First-principles data

Formula & Space group & Case & measured & Theory & Remark & Result \\
\hline
BaGa2SiSe6 & P1 & (010) surface & - & r²SCAN & - & surface energy per unit area 0.3 J m⁻² \\
orthorhombic PtMo & Pmma, #51 & +1% [001] uniaxial strain & PtMo (Pmma): a = 4.475, b = 2.729, c = 4.914 Å (on the paper's own axes); unstrained PtMo (phase not stated): density = 15.7 g/cm³ (approximate) & r²SCAN & - & lattice parameter a 4.465 Å; cell parameter along the b axis 2.722 Å; cell parameter along the c axis 5.004 Å; crystal density 15.89 g/cm^3; average nearest-neighbor distance 2.722 Å; minimum first-shell coordination distance d$_{min}$ of Mo 2.722 Å \\
orthorhombic Zn$_{4}$AuPtLa$_{2}$ & Amm2, #38 & - & - & PBEsol & - & average volume per atom 20 Å³/atom \\
monoclinic Pd$_{2}$Ca$_{3}$Sb$_{4}$ & C2/m, #12 & - & - & r2SCAN+rVV10 & - & ε$_{1}$ at 633 nm -2.0; optical dielectric constant (imaginary part, 633 nm) 17 \\
orthorhombic Zr$_{5}$Sc$_{5}$Sb$_{6}$ & Amm2, #38 & - & - & r²SCAN & - & DOS(E$_{F}$) 0.50 per eV per atom \\
trigonal CaSr$_{2}$O$_{3}$ & P$\bar{3}$m1, #164 & La$_{Sr}$ & - & HSE06 & - & (+1/0) thermodynamic transition level above the valence band edge 4.84 eV; (+1/0) thermodynamic transition level below the conduction band edge 0.03 eV \\
P63/mmc V2GaC(0001) on R-3c AlF3(01-12) & - & - & - & r2SCAN+rVV10 & this method failed a lab check: work of separation & work of separation (WoS) 1.00 J m⁻² \\
tetragonal In$_{5}$ScSr$_{4}$ & P4/mmm, #123 & - & - & r²SCAN & - & In–In nearest-neighbor distance 3.09 Å; Sc–In nearest-neighbor distance 3.15 Å; Sr–In nearest-neighbor distance 3.47 Å \\
rhombohedral AuRbF$_{6}$ & R$\bar{3}$, #148 & - & - & r²SCAN & - & average atomic basin volume of rubidium from Bader analysis 25.0 Å3; average atomic basin volume of gold from Bader analysis 11.2 Å3; average atomic basin volume of fluorine from Bader analysis 15.1 Å3 \\
CaAgSb & Pnma & (210) surface, ending in Sb over Ca, from the bulk band edges & - & HSE06 & - & conduction band minimum below the vacuum level 3.4 eV \\
rock-salt potassium iodide & - & CB electrons & - & r2SCAN + spin-orbit coupling & - & Seebeck coefficient at 900 K and a carrier concentration of 1e+18 cm⁻³ -498 μV K⁻¹; Seebeck coefficient at 900 K and a carrier concentration of 1e+19 cm⁻³ -303 μV K⁻¹; Seebeck coefficient at 900 K and a carrier concentration of 1e+20 cm⁻³ -130 μV K⁻¹ \\
monoclinic CuTiO$_{5}$Te & P2$_{1}$/c, #14 & - & - & r2SCAN+rVV10 & - & crystal density 5.27 g/cm^3; ΔE vs. competing phases 69 meV/atom; atomization energy per atom 5.05 eV atom⁻¹ \\